{"compound": "monoclinic ordered CdS0.75Se0.25", "space_group": "No. 8", "method": "HISS", "calculated smallest direct gap [eV]": 2.302}
{"compound": "rhombohedral ordered BaS0.25Se0.75(11-20) slab", "space_group": "No. 166", "system": "11.5 Å film", "method": "GGA-PBEsol", "calculated smallest direct gap [eV]": 1.476}
{"compound": "tetragonal FrLiPo(100) slab", "space_group": "No. 129", "system": "7.7 Å film", "method": "HSE06", "calculated smallest direct gap [eV]": 1.887}
{"compound": "rhombohedral Ga3B2P5", "space_group": "No. 160", "method": "r²SCAN", "calculated smallest direct gap [eV]": 0.939}
{"compound": "tetragonal copper cadmium germanium selenide", "system": "-3% biaxial strain in the (100) plane", "method": "r²SCAN0", "calculated smallest direct gap [eV]": 1.715, "observed": "unstrained Cu2CdGeSe4 (α, stannite type, I-42m): band gap = 1.2 eV"}
{"compound": "SrMgC2O6", "space_group": "R-3", "system": "+1% biaxial strain in the (0001) plane", "method": "HISS+SOC", "calculated smallest direct gap [eV]": 8.272}
{"compound": "ZrAuIn", "space_group": "F-43m", "system": "on the lattice of TiAuIn", "method": "evGW0@r²SCAN", "calculated smallest direct gap [eV]": 1.052}
{"compound": "Ga4C3", "space_group": "R-3m", "system": "+1.6% biaxial strain in the (0001) plane, other dimensions held", "method": "evGW0@PBEsol", "calculated smallest direct gap [eV]": 1.866}
{"compound": "BeCu2SnTe4", "space_group": "I-4", "system": "-2.4% uniaxial strain along [100]", "method": "r²SCAN+SOC", "remark": "doubtful: the gap is so narrow that the bands may be crossed or inverted", "calculated smallest direct gap [eV]": 0.253}
{"compound": "KAsF6", "space_group": "C2/m", "system": "(001) surface, 4.2 Å film", "method": "HSE06", "calculated smallest direct gap [eV]": 8.629}
{"compound": "rhombohedral BaGa2As2O7", "space_group": "No. 155", "method": "r²SCAN+D3(BJ)-ATM", "calculated smallest direct gap [eV]": 4.643}
{"compound": "NaAlSe2", "space_group": "P-3m1", "method": "BEEF-vdW", "calculated smallest direct gap [eV]": 2.163}
{"compound": "2H-tungsten diselenide", "system": "-1% uniaxial strain along [11-20]", "method": "rev-vdW-DF2", "calculated smallest direct gap [eV]": 1.575, "observed": "unstrained WSe2 (P63/mmc): smallest direct gap = 1.62 eV (300 K, piezoreflectance)"}
{"compound": "R-niobium pentoxide", "system": "-2% biaxial strain in the (010) plane", "method": "HSE06", "calculated smallest direct gap [eV]": 4.465, "hole conductivity effective mass (directional harmonic mean) [m0]": 1.836, "strain energy [meV atom⁻¹]": 11.31, "direction-averaged in-plane stress σip (positive for tension) [GPa]": -6.562, "observed": "unstrained Nb2O5 (orthorhombic, Pbam): band gap = 3.5 eV"}
{"compound": "trigonal ordered Mg0.5Cd0.25Hg0.25Se(11-20) slab", "space_group": "No. 156", "system": "10.7 Å film", "method": "HSEsol", "calculated smallest direct gap [eV]": 2.134}
{"compound": "Mg2Cd8S6TeSe3", "space_group": "Pm", "method": "r²SCAN", "calculated smallest direct gap [eV]": 1.200}